Computed values

crystal	symmetry	system	theory	remark	result	experiment
Ca<sub>2</sub>GaGe	No. 38	-	r2SCAN meta-GGA	-	CIELAB lightness L* 73; CIE 1976 a* coordinate 4; b* 3; CIELAB chroma C* 5	-
In<sub>4</sub>N<sub>2</sub>PAs	No. 25	-	r2SCAN meta-GGA	-	calculated energy band gap 0.00 eV	-
RbK2AmV2O8	P-3m1, no. 164	-	r2SCAN meta-GGA	-	Am 5f orbital occupancy per atom 6.2; VBM-referenced center of mass of the occupied Am 5f partial DOS -0.71 eV; V 3d orbital occupancy per atom 3.0; VBM-referenced center of mass of the occupied V 3d partial DOS -4.91 eV; O 2p orbital occupancy per atom 4.8; VBM-referenced center of mass of the occupied O 2p partial DOS -3.88 eV	-
Sr<sub>2</sub>Rh<sub>3</sub>ZnSb<sub>4</sub>	No. 115	-	r2SCAN meta-GGA	-	first-neighbor distance r(Rh–Sb) 2.62 Å; first-neighbor distance r(Zn–Sb) 2.72 Å; first-neighbor distance r(Sr–Sb) 3.47 Å	-
Ti<sub>5</sub>Be<sub>2</sub>B<sub>8</sub>	No. 38	element: Ti	r2SCAN, harmonic	-	lowest zone-center optical phonon frequency from r2SCAN (imaginary modes shown as negative) 254 1/cm; ω<sub>max</sub>(Γ) (r2SCAN, no LO-TO splitting) 903 1/cm; lowest r2SCAN phonon frequency at zone-boundary points q = G/2 (negative if imaginary) 153 1/cm; largest imaginary phonon frequency (r2SCAN, given as negative, 0 if none) 0 1/cm; maximum phonon energy ħω_max (r²SCAN) 907 1/cm; average phonon frequency ⟨ω⟩ calculated with r2SCAN 525 1/cm	-
LaMgPdGe<sub>2</sub>	No. 119	(001) surface plane, terminated by Ge over La	r2SCAN meta-GGA	-	electron work function 4.66 eV	-
Sc<sub>4</sub>V<sub>23</sub>HgGe<sub>24</sub>	No. 5	-	r2SCAN meta-GGA	-	net magnetic moment μ 0.01 μB per atom	-
ordered InSe<sub>0.5</sub>S<sub>0.5</sub>	No. 186	nanosheet, 2-layer stack	PET-OMat-S+D3(BJ) (machine-learned potential)	-	energy of cleavage 0.33 J/m²	-
BaPt2Sn	Pnma	-	r2SCAN meta-GGA	-	CIELAB lightness L* 77; CIE 1976 a* coordinate 1; b* 3; CIELAB chroma C* 3	-
Mo<sub>2</sub>VN<sub>3</sub>	No. 38	-	DFT (PBEsol)	without LO-TO splitting	highest optical phonon frequency at Γ 618 1/cm	-
K<sub>2</sub>PdP<sub>2</sub>S<sub>6</sub>	No. 62	-	r2SCAN+rVV10	-	Bader volume averaged over K sites 22.2 Å³; Bader volume averaged over Pd sites 19.7 Å³; Bader volume averaged over P sites 10.6 Å³; Bader volume averaged over S sites 31.2 Å³	-
BaBi<sub>2</sub>B<sub>4</sub>O<sub>10</sub>	No. 14	K substituting for Ba	DD-RSH-CAM	further charges may be stable	charge-state transition level (0/1-) referenced to the VBM 1.07 eV; charge-state transition level (0/1-) under the CBM 4.81 eV	-
Sr<sub>24</sub>Ta<sub>8</sub>O<sub>43</sub>	No. 1	-	r2SCAN meta-GGA	-	spin splitting between the valence band edges 3.02 eV; conduction band edge splitting ΔE<sub>c</sub> between spin channels 0.48 eV	-
CeIr2Si2	I4/mmm	-	r2SCAN meta-GGA	-	magnitude of the spin contribution to the cerium magnetic moment in the presence of SOC 0.71 μB	-
interface between Os<sub>3</sub>Cr and a-HfSiO<sub>4</sub>	-	-	r2SCAN with HSE06 band edges	a learned potential made the glass; doubtful	E<sub>F</sub> − E<sub>v</sub> at the interface 4.187 eV	-
SiCCl<sub>3</sub>F<sub>3</sub>	No. 12	-	HSE06 hybrid DFT	-	calculated direct gap E<sub>g</sub>^dir 7.72 eV; calculated band-gap energy (incl. SOC) 7.72 eV	-
RbKAu<sub>2</sub>Te<sub>2</sub>	No. 164	-	r2SCAN+rVV10	-	real relative permittivity (n² − k²) at 633 nm 6.2; optical dielectric constant (imaginary part, 633 nm) 3.5	-
TiV<sub>2</sub>Ir<sub>5</sub>	No. 55	-	r2SCAN meta-GGA	-	first-neighbor distance r(V–Ir) 2.58 Å; first-neighbor distance r(Ti–Ir) 2.67 Å	-
Gd<sub>3</sub>AlO<sub>6</sub>	No. 36	-	r2SCAN meta-GGA	-	Curie–Weiss θ -19 K	-
Cu<sub>2</sub>Mg<sub>3</sub>(AsO<sub>4</sub>)<sub>4</sub>	No. 1	-	r2SCAN's bands fitted to HSE06's (with spin-orbit coupling)	-	E<sub>CBM</sub> − E<sub>VBM</sub> of the bands used (HSE06+SOC) 1.99 eV	-
CaZnF<sub>4</sub>	No. 88	-	r2SCAN meta-GGA	-	atomic volume 12.7 Å3/atom	volume = 13.00 Å³/atom (diffraction)
Rb<sub>3</sub>NaTh<sub>3</sub>S<sub>8</sub>	No. 166	-	r2SCAN+rVV10 shifted to the HSE06 gap	-	long-wavelength index of refraction 2.13; high-frequency dielectric constant 4.52; refractive index at a wavelength of 589 nm 2.23; long-wavelength Δn 0.138; double refraction for 589 nm light 0.175; Abbe number V<sub>d</sub> 14	-
Ti7TaC8	Fm-3m	-	r2SCAN meta-GGA	-	average Bader charge of Ti 1.79 e; average Bader charge of Ta 2.08 e; average Bader charge of C -1.83 e	-
LiBaNpF<sub>8</sub>	No. 82	-	r2SCAN meta-GGA	-	calculated direct gap E<sub>g</sub>^dir 0.79 eV; calculated band-gap energy (incl. SOC) 0.44 eV	-